DFT results

With r²SCAN+U, we obtain for Ba3YFe2O9 (P3m1) a computed band gap of 0.50 eV.

With r²SCAN+rVV10 with HSE06 band edges, we obtain for the Chevrel-phase Mo3Te4(10-11)/rhombohedral Al2O3(01-12) contact (remark: this method failed a lab check: a barrier's change between two metals on one substrate) an electron barrier of 4.75 eV and a hole barrier of 3.44 eV.

With DFT-HSE06, we obtain for Al10Si2O19 (Pm) a computed least direct gap of 5.54 eV and a computed band gap with spin-orbit coupling of 5.54 eV.

Calculations on TlTbTe2 (R-3m) with DFT-HSE06 (remark: 4f levels left out) yield a computed least direct gap of 1.89 eV, a computed band gap with spin-orbit coupling of 0.82 eV and a computed least direct gap with spin-orbit coupling of 1.70 eV.

With DFT-r2SCAN, we obtain for the Ir_Si defect in chalcopyrite cadmium silicon diarsenide (1 in 8) (remark: doubtful: the moment doesn't fit the electron count, so bands are partly filled on this k-mesh) a computed widest gap near the Fermi level of 0.254 eV and a computed gap between filled and empty levels of 0.000 eV. Experiment gives undoped CdSiAs2 (I-42d) a band gap of 1.6 eV.

Calculations on the Bi_i defect in Bi2Si3O9 (P6_3/m) with r²SCAN with HSE06 band edges (remark: further charges may be stable) yield a transition level above valence band (+3/+2) of 2.61 eV, a transition level below conduction band (+3/+2) of 2.48 eV, a transition level above valence band (+2/+1) of 3.19 eV, a transition level below conduction band (+2/+1) of 1.90 eV, a transition level above valence band (+1/-1) of 3.71 eV and a transition level below conduction band (+1/-1) of 1.38 eV.

With r²SCAN+rVV10, we obtain for amorphous Si90Zr10 oxynitride with 76% N (remark: a learned potential made the glass) an electronic dielectric constant of 4.06 and a static dielectric constant of 9.12.

Calculations on Fr2LuAgI5Br (I4mm) with r²SCAN+SOC yield a mean electron effective mass of 0.25 m_e.

Calculations on CuBe2GaS4 (I-42m) with DFT-r2SCAN (remark: signs depend on the cell's orientation) yield an electrons' part of the Pockels coefficient (r41) of -0.18 pm/V and an electrons' part of the Pockels coefficient (r63) of -0.18 pm/V.

With DFT-PBEsol, we obtain for Ge3Si (Pmma) (remark: without LO-TO splitting) a highest zone-center phonon frequency of 394 cm-1.

With r²SCAN+SOC, we obtain for hole-type charge carriers in SrTaAsO6 (P312) (remark: The holes are so heavy that they may hop rather than move in bands, which the calculation assumes) a highest power factor over relaxation time (300 K) of 14 ×10¹⁰ W/(m K² s), a highest power factor over relaxation time (600 K) of 16 ×10¹⁰ W/(m K² s) and a highest power factor over relaxation time (900 K) of 16 ×10¹⁰ W/(m K² s).

Calculations on Cd4PbS4Se (R3m) with DFT-HSE06 yield a computed band gap of 1.93 eV.

With DD-RSH-CAM, we obtain for the V_Ge defect in BaGeSiS4 (P2_1/m) a transition level above valence band (+2/0) of 1.13 eV, a transition level below conduction band (+2/0) of 2.87 eV, a transition level above valence band (0/-2) of 1.72 eV and a transition level below conduction band (0/-2) of 2.28 eV.

With DFT-r2SCAN, we obtain for InCrO2 (R-3m) (+0.5% biaxial strain in the (11-20) plane) a density of states within about 0.2 eV of the Fermi level of 0.021 states/eV per atom, a spin polarisation near the Fermi level of -1.46 %, a largest spin moment on one atom of 2.604 μB, an energy relative to the unstrained cell of 0.723 meV/atom and a mean in-plane stress, positive in tension of 1.802 GPa.

Calculations on Sc4NiIn3 (P4/mmm) with DFT-r2SCAN yield a bulk modulus of 80 GPa.

With r²SCAN+rVV10, we obtain for C10H10N4O6 (Fdd2) an energy above hull of 453 meV/atom, a cohesive energy of 4.75 eV/atom and a density of 1.69 g/cm³.